Simulation summary

| compound | symmetry | system | expt. | functional | remark | result |
|---|---|---|---|---|---|---|
| orthorhombic In4IrPdY2 | Amm2 | - | - | DFT-r2SCAN | - | permittivity at 633 nm (ε1) -0.95; permittivity at 633 nm (ε2) 18 |
| orthorhombic Cr2MnO8Te | Cmmm | - | - | r²SCAN+U | - | magnetic moment 0.0 μB/atom |
| rhombohedral NiO2Pt | R-3m | - | - | r²SCAN+U | - | resistivity times mean free path along worst axis 12.0 ×10⁻¹⁶ Ω m²; spin polarisation of current 31 % |
| hexagonal BiPd3Te2 | P63/mmc | - | - | r²SCAN+rVV10 | - | plasma frequency along a 5.02 eV; plasma frequency along b 5.02 eV; plasma frequency along c 5.16 eV; highest plasma frequency of any direction 5.16 eV |
| tetragonal AuGaPd2 | P4/mmm | - | - | DFT-r2SCAN | - | reflectance (450 nm) 51 %; reflectance (550 nm) 57 %; reflectance (633 nm) 62 %; reflectance (650 nm) 64 % |
| monoclinic AgAu2RbSe2 | C2/m | - | - | DFT-HSE06 | - | calculated band gap 2.1 eV |
| trigonal ordered Ge0.5Si0.5O2 | P3121 | calculated at 300 K | - | DFT-r2SCAN | - | lattice thermal conductivity (a) 4.4 W/(m K); lattice thermal conductivity (b) 4.4 W/(m K); lattice thermal conductivity (c) 9.1 W/(m K) |
| C10H8BrNO2 | P-1 | - | - | r²SCAN+rVV10 shifted to the HSE06 gap | - | refractive index at 589 nm (at 53° from c) 1.60; refractive index at 589 nm (at 20° from b) 1.90; refractive index at 589 nm (at 38° from a) 2.08 |
| LaTiSbO6 | Pna21 | - | - | DFT-r2SCAN | - | electron effective mass 1.50 m_e |
| tetragonal BeHgTe2 | I-42d | - | - | HSE06+D3 | - | volume 26 Å³/atom |
| Cmce BaB2Se6(001) on Fm-3m Na2Se(110) | - | - | - | r²SCAN+rVV10 | - | work of separation 0.303 J/m²; shortest distance across 2.92 Å; interface dipole 0.700 eV |
| monoclinic Ga2O3 | - | complex of a Ti-on-Ga substitution and an Al-on-Ga substitution | - | DFT-HSE06 | - | binding energy (positive if they attract) (Fermi level at the host's own trapped hole's level) 0.01 eV; binding energy (positive if they attract) (Fermi level at mid-gap) 0.01 eV; binding energy (positive if they attract) (Fermi level at the conduction band's bottom) 0.03 eV; binding energy (positive if they attract) (between neutral defects) 0.03 eV |
| La2O7Zr2 pyrochlore | - | - | volume 14.26 Å³/atom (diffraction) | r²SCAN0 | - | volume 14 Å³/atom |
| CsNI | C2/m | - | - | r²SCAN+rVV10 | - | electron effective mass 4.60 m_e |
| monoclinic Fe2La2O5S2 | C2/m | - | - | r²SCAN shifted to the HSE06 gap | - | onset of direct absorption at 1 per μm 3.30 eV; calculated onset above band gap 0.37 eV; onset of direct absorption at 10 per μm 3.67 eV; direct absorption at 589 nm 0.00 per μm; efficiency of an ideal solar cell 0.5 μm thick by direct absorption 2.2 % |
| orthorhombic CdOZr3 | Cmcm | (0 0 1) slab | - | DFT-r2SCAN | - | surface energy 1.7 J/m2 |
| monoclinic B4Ba5F2O12Zn2 | C2/c | - | - | DFT-r2SCAN | - | electron density of states mass 0.60 m_e; effective density of conduction states at 300 K 1.2e+19 per cm³; distance to the next conduction band 0.69 eV; hole mass 25 m_e; hole density of states mass 11 m_e; effective density of valence states at 300 K 9.5e+20 per cm³ |
| orthorhombic AlFO | Pnma | - | - | DFT-r2SCAN | - | volume 10 Å³/atom |
| MgCoTeO6 | P-31c | - | - | r²SCAN+U and HSE06 | - | highest polar longitudinal frequency 749 cm-1 |
| trigonal Cl6CrMgNa | P-31c | - | - | r²SCAN+U | - | hole mass (in the ab plane) 7.1 m_e; hole mass (along c) 4.5 m_e |
| monoclinic Hf2InNi2Sb | Pm | - | - | DFT-r2SCAN | - | energy above hull 20 meV/atom; cohesive energy 5.12 eV/atom; density 10.52 g/cm³; formation energy with spin-orbit coupling -0.621 eV/atom |
| tetragonal HfNb2O10W | P4mm | - | - | r²SCAN+rVV10 | - | volume 14 Å³/atom |
| U3Si | I4/mcm | - | - | DFT-r2SCAN | - | states at Fermi level with spin-orbit coupling 1.72 per eV per atom |
| Fm-3m SrS(100)/Fm-3m MgO(100) stack, lattice match 2 | - | - | - | r²SCAN+rVV10 with HSE06 band edges | - | valence offset (film less substrate) 1.28 eV; conduction offset (film less substrate) -2.00 eV |
| tetragonal Ga2MnTi5 | I4/mmm | - | - | DFT-r2SCAN | - | field gradient Vzz (Mn) 5.09 ×10²¹ V/m²; field gradient's asymmetry (Mn) 0.00; quadrupole coupling size (Mn) 40.6 MHz; highest NQR line (Mn) 12.2 MHz; field gradient Vzz (Ga) -2.89 ×10²¹ V/m²; field gradient's asymmetry (Ga) 0.00 |
| tetragonal GaGeSiY | P4/mmm | superlattice with a 2 + 2 repeat | - | DFT-HSE06 | - | volume 19 Å³/atom |
| Fm-3m LiI(100) on Fddd Ag2SO4(001) | - | - | - | r²SCAN+rVV10 | - | work of separation 0.69 J/m²; shortest distance across 1.90 Å; interface dipole -0.58 eV |
| cubic Laves phase LaAl2 | Fd-3m | - | bulk modulus 69 GPa | DFT-r2SCAN | - | highest mode slope 8.7 cm-1/GPa; highest mode Gruneisen parameter 1.95; least Gruneisen parameter of modes from 50 cm-1 1.0; bulk modulus 70 GPa |
| RbZn4(BO3)3 | P2/c | B vacancy, site 2f at 0.5 0.65 0.25 | - | r²SCAN with HSE06 band edges | further charges may be stable | zero phonon line (hole capture at charge -2) 2.86 eV; relaxation energy (hole capture at charge -2) 1.87 eV; mean phonon energy (hole capture at charge -2) 19 meV; lower bound on the Huang Rhys factor (hole capture at charge -2) 96.5; classical barrier to nonradiative capture (hole capture at charge -2) 0.13 eV; emission peak if radiative (hole capture at charge -2) 0.99 eV |
| orthorhombic Ce4N2Se3 | Pnma | - | - | r²SCAN shifted to the HSE06 gap | - | refractive index at long wavelengths 2.62; electronic permittivity 6.89; refractive index at 589 nm 2.81; birefringence at long wavelengths 0.028; birefringence at 589 nm 0.092; onset of direct absorption at 1 per μm 1.81 eV |
| orthorhombic AgBF4 | Pnma | (2 1 0) slab, terminated by F over F, F and AgBF, from the bulk band edges | - | DFT-r2SCAN | - | surface ionization energy 7.9 eV |
| Fe2ZrI8 | C2/m | - | - | r²SCAN+U+rVV10 shifted to the HSE06 gap | - | refractive index at long wavelengths 2.23; electronic permittivity 4.98; refractive index at 589 nm 2.46; birefringence at long wavelengths 0.158; birefringence at 589 nm 0.285; onset of direct absorption at 1 per μm 2.46 eV |